Crystal & Space group & Case & Functional & Remark & Result & experiment \\
\hline
NaScTe2O6 & #146 & - & HSE06+D3 & - & formation energy per atom -1.8 eV/atom & - \\
NdIrSi & P213 & - & r2SCAN & - & V$_{zz}$(Si) 4.22 ×10²¹ V/m²; electric field gradient asymmetry η at the silicon nucleus 0.00 & - \\
cubic Ba$_2$LaFeO$_6$ & No. 225 & - & PBEsol+DMFT & not the ground state & largest long-lived d-shell local moment in the paramagnetic state 2.937 μ_B; maximum equal-time d-shell moment 3.193 μ_B & - \\
trigonal TiSnTaSe$_6$ & No. 156 & biaxial ε$_∥$ = +2%, (10$\bar{1}$0) plane & rVV10 & - & lowest zone-center optical phonon frequency (negative if imaginary) 15.44 cm^-1 & - \\
rhombohedral SrZr$_4$(PO$_4$)$_6$ & No. 148 & strontium-on-zirconium antisite defect, 6c (0, 0, 0.15) & r2SCAN with HSE06 band edges & further charges may be stable & double acceptor level (2-/1-) above E$_v$ 2.29 eV; double acceptor level (2-/1-) below E$_c$ 4.12 eV & - \\
monoclinic InGaTe$_3$ & No. 9 & - & DD-RSH-CAM with spin-orbit coupling & - & calculated bandgap energy 1.3 eV & - \\
tetragonal NiPd$_2$Zn$_4$ & No. 139 & - & r2SCAN & - & magnitude of the Pd quadrupole coupling constant 28.2 MHz; highest pure quadrupole resonance frequency of palladium 8.47 MHz; V$_{zz}$(Zn) 5.60 ×10²¹ V/m²; electric field gradient asymmetry η at the zinc nucleus 0.31; magnitude of the Zn quadrupole coupling constant 16.5 MHz; highest pure quadrupole resonance frequency of zinc 4.87 MHz & - \\
tetragonal SrNb$_4$O$_6$ & No. 123 & 300 K & r2SCAN & - & force from third-order IFCs as % of that from second-order IFCs at classical thermal displacements 14; percentage of the inverse lifetime of heat-carrying phonons due to four-phonon collisions 15; coherences' conductivity κ$_C$ as a percentage of total lattice thermal conductivity 8 & - \\
monoclinic Cs$_2$K$_3$NaH$_4$F$_2$ & No. 5 & biaxial ε$_∥$ = +1%, (001) plane & PBEsol & - & cell volume per atom 23 A^3/atom & - \\
monoclinic Ca$_2$Cu$_3$Zn$_2$ & No. 12 & - & r2SCAN & - & magnitude of the Zn quadrupole coupling constant 19.8 MHz; highest pure quadrupole resonance frequency of zinc 5.92 MHz & - \\
tetragonal GeSi$_{11}$ & No. 115 & - & PET-OMat-S (machine-learned potential) & - & lowest zone-center optical phonon frequency (negative if imaginary) 86.80 cm^-1; mean phonon thermal conductivity κ$_{ph}$ at a temperature of 300 K 65.75 W m-1 K-1; phonon thermal conductivity perpendicular to the c-axis at room temperature 77.77 W m-1 K-1; lattice thermal conductivity in the c direction at room temperature 41.71 W m-1 K-1; orientation-averaged phonon thermal conductivity at room temperature for isotopically pure material 71.15 W m-1 K-1 & - \\
tetragonal In$_4$GeS$_3$ & No. 139 & +2% uniaxial strain parallel to [100] & r2SCAN & - & cell length c 11.16 Å; D$_{calc}$ 5.838 g/cm3; mean nearest-neighbour (NN) spacing 2.780 Å; shortest Ge–neighbor distance in the first coordination shell 2.770 Å; maximum distance from Ge to its first-shell neighbors 2.866 Å; mean transverse normal strain -0.528 % & - \\
orthorhombic CoAu$_3$Ni$_3$ & No. 44 & - & r2SCAN & - & magnetization M 0.5 μB/atom & - \\
tetragonal Sc$_3$Ir$_2$Pt & No. 123 & - & r2SCAN & - & ħω_p (intraband, unscreened) 5.45 eV; minimum unscreened plasma energy over polarizations 4.12 eV; energy of the lowest plasmon mode 12.41 eV; plasmonic figure of merit −ε′/ε″ at 633 nm 0.72; α$_s$ (opaque sample) 37 %; visible light transmission (VLT) through a 10 nm film 43 % & - \\
IrZnSr2O6 & #2 & - & r2SCAN shifted to the HSE06 gap & - & calculated absorption threshold measured from the band-gap energy 0.38 eV; direct optical absorption onset E$_{onset}$ at 10 μm⁻¹ 2.38 eV; 589 nm absorption coefficient due to k-conserving transitions 0.93 per μm; theoretical maximum power conversion efficiency of a 0.5 μm thick solar cell from direct absorption 15.9 % & - \\
orthorhombic Hg$_4$Se$_3$S & No. 31 & (110)-oriented surface, HgS-terminated, with HgSe beneath & r2SCAN+rVV10 & - & out-of-plane displacement of outer sulfur atoms (positive away from the slab centre) -0.07 Å; out-of-plane displacement of outer mercury atoms (positive away from the slab centre) -0.46 Å & - \\
CsCl-type RhIn & Pm-3m & - & PBEsol & - & cell volume per atom 16 A^3/atom & volume 16.32 Å³/atom (diffraction) \\
2H-WSe2 & P63/mmc & Mo on W's site & HSE06 & - & total spin moment for q = 0 0 μ_B & - \\
rhombohedral ScHI$_2$ & No. 160 & strained +4.5% in shear between [1$\bar{1}$00] and [0001] & PET-OMat-S+D3(BJ) (machine-learned potential) & - & strain-induced change in total energy 0.804 meV per atom; shearing stress 0.280 GPa & - \\
orthorhombic Y$_4$NiSe$_3$ & No. 65 & - & r2SCAN & - & avg. Bader vol. (Y) 16.2 Å³; avg. Bader vol. (Ni) 29.9 Å³; avg. Bader vol. (Se) 31.9 Å³ & - \\
HoRh2Ge2 & I4/mmm & - & r2SCAN & - & λ 0.42; percentage of the electron-phonon coupling constant λ from the three lowest branches 27 %; superconducting critical temperature T$_c$ in the absence of 4f moments 0.43 K; SC transition temperature including gap anisotropy in the absence of 4f moments 0.73 K; superconducting transition temperature from the McMillan equation without 4f moments 0.51 K; Allen–Dynes T$_c$ neglecting 4f magnetic moments 0.52 K & - \\
BaGaAsO & P63mc & - & r2SCAN & - & square of the largest thickness-shear coupling factor k 2.6 %; maximum clamped-film piezoelectric constant e$_{31}$,f 0.24 C m⁻²; highest figure of merit for piezoelectric energy harvesting 0.48 GPa & - \\
trigonal CeAlSi$_2$ & No. 164 & - & r2SCAN & the magnetic order is undecided & magnetization M 0.2 μB/atom & - \\
tetragonal CsSrHF$_2$ & No. 123 & - & r2SCAN & - & Sr–F nearest-neighbor distance 2.39 Å; Sr–H nearest-neighbor distance 2.40 Å; Cs–H nearest-neighbor distance 3.37 Å & - \\
trolleite (Al$_4$(PO$_4$)$_3$(OH)$_3$) & - & - & HSE06 & - & calculated minimum direct band gap 7.80 eV; calculated band gap including spin-orbit coupling 7.76 eV & - \\
MgZn3SeSTe2 & Cm & - & r2SCAN & - & calculated bandgap energy 1.9 eV & - \\
orthorhombic ZrSnO$_4$ & No. 65 & - & PBEsol & - & D$_{calc}$ 6.07 g/cm3; signed distance to the hull of all other phases (positive above) 46 meV per atom & - \\
tetragonal LaMnRhP$_2$ & No. 119 & - & r2SCAN & - & magnetization M 0.0 μB/atom & - \\
orthorhombic V$_2$CrSi & No. 40 & - & r2SCAN & - & ε$_2$ at 3 eV excluding the intraband (Drude) term 24; ε$_2$ at 5 eV excluding the intraband (Drude) term 8.2 & - \\
MgSbF6 & R-3 & - & r2SCAN & - & effective mass of electrons in the (001) plane 2.3 m_e; m$_e$*[001] 1.6 m_e & - \\
NH4Fe(HAsO4)2 & P-1 & - & r2SCAN+U & - & formation energy per atom -1.1 eV/atom & - \\
WAlGe & I4mm & - & r2SCAN & - & per-atom electron population of the occupied W(5d) states 5.2; centroid of the occupied W 5d PDOS (E$_F$ = 0) -2.19 eV; per-atom electron population of the occupied Al(3p) states 2.1; centroid of the occupied Al 3p PDOS (E$_F$ = 0) -4.08 eV; per-atom electron population of the occupied Ge(4s) states 1.2; centroid of the occupied Ge 4s PDOS (E$_F$ = 0) -8.68 eV & - \\